Computed values

Cl1 Hg1 I1 (I2₁2₁2₁, orthorhombic)
functional: HSE06+D3
theoretical direct gap E_g^dir: 2.73 eV
mass per unit volume: 5.87 g/cc

delafossite copper aluminum oxide (R3̄m, rhombohedral), +1.5% uniaxial strain along [11-20]
functional: PBEsol
volume: 10.0 Å^3/atom
observed: unstrained CuAlO2 (R-3m): volume 10.04 Å³/atom (diffraction)

Al1 Mn2 Na1 O6 (Cmcm, orthorhombic)
functional: r2SCAN+rVV10
remark: the magnetic order is undecided
magnetic moment: 0.00 μB/atom

zirconium monotelluride (P6₃/mmc, hexagonal)
functional: r2SCAN
volume: 24.2 Å^3/atom
observed: ZrTe (P-6m2): volume 23.68 Å³/atom (diffraction)

cristobalite-type boron arsenate (I4̄, tetragonal), +0.5% biaxial strain in the (001) plane
functional: PBE+D3(BJ)
volume: 11.6 Å^3/atom
observed: unstrained BAsO4 (I-4): volume 11.26 Å³/atom (diffraction)

B6 Cr2 Pr1 (Immm, orthorhombic)
functional: PBE
mass per unit volume: 5.99 g/cc
formation energy with respect to competing phases: 22 meV per atom
N(E_F): 0.48 per eV per atom

As2 Sr1 Th1 (R3̄m, rhombohedral)
functional: r2SCAN
volume: 29.7 Å^3/atom

vacancy-ordered double perovskite cesium hexachlorogermanate (Fm3̄m, cubic)
functional: PBE
magnetic moment: 0.00 μB/atom

Al2 Ga1 N3 (P3m1, trigonal), +4.5% shear strain between [11-20] and [1-100]
functional: HSE06@PBE
theoretical smallest valence-to-conduction band gap at the same k-point: 4.150 eV
observed: Al2 Ga1 N3 (alloy, P63mc): band gap 4.87 eV (film, optical transmittance and reflectance)

Ge2 O6 Ti1 Zr1 (I4mm, tetragonal)
functional: PBEsol+U
hole effective mass m_h* harmonically averaged over directions: 0.722 m0

L21 Ni₂NbAl
functional: r2SCAN
mass per unit volume: 7.49 g/cc
E_coh per atom: 5.28 eV/atom
N(E_F): 0.54 per eV per atom

Ac3 Br1 O4 (Cm, monoclinic)
functional: r2SCAN
mass per unit volume: 7.79 g/cc
formation energy with respect to competing phases: 81 meV per atom
E_coh per atom: 6.32 eV/atom

Ag2TeBr6 (R-3)
functional: r2SCAN+D4
formation energy: -0.42 eV/atom

Br4 Hg1 Li2 (Pmn2₁, orthorhombic)
functional: r2SCAN+rVV10
formation energy: -1.19 eV/atom

As1 Ge1 N1 Zn1 (P3m1, trigonal), neutral Ge-site vacancy, 36-atom cell, from the pure elements
functional: SevenNet-0 (machine-learned potential)
E_form: 1.45 eV

MnNi6Ge (Fm-3m)
functional: r2SCAN+rVV10
formation energy: -0.21 eV/atom